DFT results

According to RPA+ on r2SCAN's orbitals, V_As-mediated P_As diffusion in GaAs (q = -1) (remark: r2SCAN's gap at that k-point is only 0.50 eV in one structure, and the RPA is unsure at small gaps; r2SCAN's own value at that k-point differs by 0.48 eV from that with the cell's usual sampling, so the defect's levels disperse or its state differs; this method missed its lab check) has a three-dimensional diffusion barrier of 2.41 eV.

According to HSE06, BaV2SiO8 (P-3) has a theoretical minimum direct band gap of 4.96 eV and a theoretical electronic band gap Eg with SOC included of 4.85 eV.

At the r2SCAN shifted to the HSE06 gap level, CaTi2F10 (C2, monoclinic) shows a refractive index at 589 nm for light polarized along c of 1.44, a refractive index for 589 nm light polarised parallel to the b-axis of 1.53 and an index of refraction for 589 nm light polarized perpendicular to the bc-plane of 1.56.

At the r2SCAN level, Sc4GeBiSe2 (P2/m) shows a ρλ along the worst axis of 27.3 ×10⁻¹⁶ Ω m².

At the r2SCAN+rVV10 level, NaAg2Br2Cl (Cmc2_1, orthorhombic) shows an average net Bader charge per Na atom of 0.87 e, an average net Bader charge per Ag atom of 0.51 e, an average net Bader charge per Br atom of -0.58 e and an average net Bader charge per Cl atom of -0.73 e.

At the LDA level, BaPbSe2 (R-3m, rhombohedral) shows an orientationally averaged effective hole mass (harmonic average) of 0.370 m_e.

At the optB88-vdW level, haydeeite (Cu3Mg(OH)6Cl2) shows a μ_spin(Cu) of 0.63 Bohr magnetons.

According to r2SCAN, LaScAl2 (P4/mmm, tetragonal) has a bare Drude plasma energy of 3.80 eV, a lowest of the three principal unscreened plasma energies of 3.38 eV, a lowest plasmon excitation energy of 12.90 eV, a plasmonic figure of merit −ε′/ε″ at 633 nm of 0.17, a solar absorptance at zero transmittance of 40 % and a VLT (10 nm film) of 20 %.

At the r2SCAN level, BaLa2Si6 (P6/mmm, hexagonal) shows an unscreened plasma frequency of 4.95 eV, a square root of the mean-square Fermi velocity of 6.05 ×10⁵ m/s, a resistivity–mean free path product (ρλ) of 12.9 ×10⁻¹⁶ Ω m², a smallest principal plasma frequency of 3.34 eV, a largest principal plasma frequency of 5.58 eV and an electrical resistivity times electron mean free path (ρ·λ) for transport along the best axis of 10.4 ×10⁻¹⁶ Ω m².

At the r2SCAN+rVV10 level, Fd-3m ScNi2(111) on P63/mmc C(0001) shows a work of separation per unit area of 1.24 J/m², a minimum atom–atom distance between film and substrate of 2.17 Å and a contact potential difference Φ(ScNi2) − Φ(C) of -0.51 eV.

At the MACE-MPA-0 (machine-learned potential) level, Ni2CuAl4 (R-3m, rhombohedral) shows an atomic volume of 15.3 Å3/atom.

According to r2SCAN+D4, AgSe2O5 (C2/c, monoclinic) (-4.5% isotropic strain within the (001) plane) has a theoretical electronic band gap of 0.00 eV.

According to r2SCAN+rVV10, a (11-20)-oriented γ-In2Se3 surface (remark: a learned potential puts a cut that couldn't be used 0.11 J/m² lower) has a surface electron affinity (semilocal DFT) of 4.53 eV and a surface ionization potential (semilocal DFT) of 6.06 eV. As measured, In2Se3 (α) has a surface electron affinity of 3.6 eV (nanostructure, 57 nm thick nanosheet).

At the r2SCAN level, RhGaSn (F-43m, cubic) shows a Sn 5s orbital occupancy per atom of 1.2, an EF-referenced center of mass of the occupied Sn 5s partial DOS of -7.92 eV, a Sn 5p orbital occupancy per atom of 2.4 and an EF-referenced center of mass of the occupied Sn 5p partial DOS of -3.64 eV.

At the r2SCAN+rVV10 level, K2Li2PaSe4 (C2/m, monoclinic) shows a highest spin moment in any atom-centred sphere of 0.98 Bohr magnetons.

According to r2SCAN, Ti5WC5 (C2/m, monoclinic) (remark: metallic, and in good metals electrons carry most of the heat) has a B/G of 1.44, a longitudinal sound velocity vL of 8.49 km s⁻¹, a sound velocity vT (shear mode) of 5.10 km s⁻¹, an average sound speed v_avg of 5.64 km s⁻¹, a ΘD of 755 K and a minimum lattice thermal conductivity of 2.1 W m⁻¹ K⁻¹.

According to r2SCAN, MgRh3Zn2 (P4/mmm) has an average net Bader charge per Mg atom of 1.59 e, an average net Bader charge per Rh atom of -0.82 e and an average net Bader charge per Zn atom of 0.44 e.

At the r2SCAN level, B 1s in BaIr2B2 (I4/mmm, tetragonal) (reference: ZrB2, in space group 191) shows a core-level binding energy referenced to the Fermi level of 188.06 eV, a core-level shift of 0.16 eV, an initial-state BE shift of 0.54 eV and a screening contribution to ΔEB of -0.38 eV.

According to r2SCAN+U, LiFePO4 (Cmcm) has an atomic volume of 10.1 Å3/atom. In the lab, LiFePO4 (Pnma) shows a volume of 10.40 Å³/atom (293 K, diffraction).

At the r2SCAN level, MgHfZrAg (P4mm, tetragonal) shows an a of 3.193 Å, a c-axis length of 8.195 Å, a ρ_calc of 7.986 g/cm³ and a mean nearest-neighbour distance of 2.938 Å.

According to HSE06, Co2Si-type Sr2Ge has a theoretical minimum direct band gap of 0.76 eV.

At the r2SCAN level, ZrAu2 (I4/mmm, tetragonal) shows a lowest zone-center optical phonon frequency (negative if imaginary) of 99.32 1/cm.

According to r2SCAN, NaTlSiF6 (P312, trigonal) has an energy above the convex hull of 29 meV per atom, an E_coh of 4.54 eV atom⁻¹, a ρ_calc of 4.17 g/cm³ and a formation energy with SOC of -3.057 eV atom⁻¹.

According to HSE06, an O–O defect pair (O_N–O_N) in sinoite (Si2N2O) has a pair binding energy (Fermi level at the valence band maximum, > 0 is attractive) of -0.86 eV.

At the r2SCAN level, ErPS4 (I4_1/acd, tetragonal) (remark: 4f levels left out) shows a bandgap pressure coefficient αP of 25.8 meV/GPa, a theoretical volume deformation potential of the band gap aV of -1.20 eV, a theoretical dE_g^dir/d ln V of -1.34 eV and a bulk modulus of 46.4 GPa.

At the r2SCAN level, SmScO3 (Pnma, orthorhombic) (temperature: 600 K) shows a phonon thermal conductivity along the a axis of 2.3 W m⁻¹ K⁻¹, a phonon thermal conductivity along b of 2.1 W m⁻¹ K⁻¹ and a lattice thermal conductivity κl in the c direction of 2.5 W m⁻¹ K⁻¹.

At the r2SCAN level, Ba3Pd6Pb5 (Immm, orthorhombic) shows a net magnetic moment μ of 0.00 μB/atom.

According to r2SCAN, TaNiPd (Cmcm) has a Fermi-level DOS including spin-orbit effects of 0.61 per eV per atom.

At the r2SCAN+rVV10 level, a CuPd (110) coating on fluorite-type strontium fluoride (111) (remark: this method failed a lab check: a work of adhesion's change between two substrates) shows an interface separation energy of 0.57 J/m², a work of adhesion (limited to the metal's work of cohesion) of 0.57 J/m² and a contact angle (CA) of 135 degrees.

At the r2SCAN level, Ra2LuRuO6 (Fm-3m, cubic) shows a net magnetic moment μ of 0.00 μB/atom.

According to r2SCAN with HSE06 band edges, Zr on Cu's site in KCuZrS3 (Cmcm) has a number of unpaired spins in charge state +3 of 0.00, a number of unpaired spins in charge state +2 of 1 and a number of unpaired spins in charge state +1 of 0.00.

At the r2SCAN level, Fe2Ni2Pd2Pt (C2/m, monoclinic) shows an EFG tensor eigenvalue Vzz for Fe of -1.22 ×10²¹ V/m², a (Vxx − Vyy)/Vzz at the Fe site of 0.76, an EFG tensor eigenvalue Vzz for Ni of -3.86 ×10²¹ V/m², a (Vxx − Vyy)/Vzz at the Ni site of 0.09, a Ni quadrupolar coupling magnitude of 15.1 MHz and a highest Ni NQR frequency of 7.57 MHz.